Computed values

According to DFT (r2SCAN), Al₃Ag₇Y₂ in P2/m, no. 10 has an energy above hull of 39 meV/atom, a cohesive energy of 3.53 eV/atom, a states at Fermi level of 0.38 per eV per atom, an unenhanced Sommerfeld coefficient of 10.8 mJ/(mol K²) and a density of 7.29 g/cm³.

At the DFT (r2SCAN) level, UPt in Cmcm shows an energy above hull of 0.0 meV/atom, a cohesive energy of 6.42 eV/atom, a states at Fermi level of 1.17 per eV per atom, an unenhanced Sommerfeld coefficient of 5.52 mJ/(mol K²), a density of 15.7 g/cm³ and a formation energy with spin-orbit coupling of -0.844 eV/atom. When UPt (phase not stated) is measured, the Sommerfeld coefficient is 110 mJ/(mol K²) (polycrystal, fit below 10 K with spin-wave term, specific heat).

According to r²SCAN+rVV10, Zn₀.₃₅Si₀.₃W₀.₂Sn₀.₁₅O₁.₈₅ glass (remark: a learned potential made the glass) has a vibrational entropy at 300 K of 2.39 k_B per atom and a zero-point energy of 79.1 meV/atom.

According to DFT (r2SCAN), Ga₂MnSe₄ in I4̄2m, no. 121 has a vibrational entropy (50 K) of 34.3 J/(mol K), a vibrational entropy (100 K) of 93.8 J/(mol K), a vibrational entropy (200 K) of 188.3 J/(mol K), a vibrational entropy (298 K) of 252.0 J/(mol K), a vibrational entropy (600 K) of 371.0 J/(mol K) and a vibrational entropy (1000 K) of 459.2 J/(mol K).

According to DFT (r2SCAN), Ti3VCo2 in P4/mmm has an energy above hull of 34 meV/atom, a cohesive energy of 4.94 eV/atom, a states at Fermi level of 0.90 per eV per atom, an unenhanced Sommerfeld coefficient of 12.72 mJ/(mol K²) and a density of 6.18 g/cm³.

At the r²SCAN+rVV10 level, BaIBr in Pnma shows an isochoric heat capacity (50 K) of 48.0 J/(mol K), an isochoric heat capacity (100 K) of 66.0 J/(mol K), an isochoric heat capacity (200 K) of 72.6 J/(mol K), an isochoric heat capacity (298 K) of 73.8 J/(mol K), an isochoric heat capacity (600 K) of 74.7 J/(mol K) and an isochoric heat capacity (1000 K) of 74.7 J/(mol K).

According to PBEsol+DMFT, RhIrHf₂ in Fm3̄m, no. 225 has an electronic heat capacity coefficient γ of 8.284 mJ/(mol K²).

According to r²SCAN+rVV10, GaSbS in Cmc21 has an energy above hull of 98 meV/atom, a cohesive energy of 3.39 eV/atom, a states at Fermi level of 0.14 per eV per atom, an unenhanced Sommerfeld coefficient of 0.99 mJ/(mol K²), a density of 4.87 g/cm³ and a formation energy with spin-orbit coupling of -0.417 eV/atom.

According to PBEsol+DMFT, PtCo₂Ti₃Ge₃ in R32, no. 155 has an electronic heat capacity coefficient γ of 31.185 mJ/(mol K²).

At the DFT (r2SCAN) level, TaGa₃Ca₃Si₂O₁₄ in P321, no. 150 shows an isochoric heat capacity (50 K) of 71 J/(mol K), an isochoric heat capacity (100 K) of 179 J/(mol K), an isochoric heat capacity (200 K) of 324 J/(mol K), an isochoric heat capacity (298 K) of 412 J/(mol K), an isochoric heat capacity (600 K) of 518 J/(mol K) and an isochoric heat capacity (1000 K) of 552 J/(mol K). When it is measured, the heat capacity is 450.6 J/(mol K) (single crystal, 300 K).

According to r²SCAN+rVV10, CuTeSe₄ in P2/c, no. 13 has an energy above hull of 120 meV/atom, a cohesive energy of 2.87 eV/atom, a states at Fermi level of 0.45 per eV per atom, an unenhanced Sommerfeld coefficient of 6.36 mJ/(mol K²), a density of 5.54 g/cm³ and a formation energy with spin-orbit coupling of 0.038 eV/atom.

According to DFT (r2SCAN), ZnAgLi₂F₈ in Cmmm, no. 65 has an energy above hull of 28 meV/atom, a cohesive energy of 3.31 eV/atom, a states at Fermi level of 0.28 per eV per atom, an unenhanced Sommerfeld coefficient of 7.9 mJ/(mol K²) and a density of 4.21 g/cm³.